Calculated properties

crystal	space group	case	theory	average volume per atom [Å^3/atom]	experiment
orthorhombic Sn₃SSeTe	Imm2	-	PET-OMat-S (machine-learned potential)	29	-
MoₓHf₁₋ₓSe₂ (x = 0.95)	R3m	statistically disordered mixed crystal	r2SCAN+rVV10	21	-
tetragonal ZrTe₃	P4/mmm	-	GGA-PBEsol	28	ZrTe3 (P21/m): volume 28.95 Å³/atom (293 K, diffraction)
orthorhombic Ba₂SnO₄	Fddd	-	SG4	20	Ba2SnO4 (I4/mmm): volume 16.17 Å³/atom (diffraction)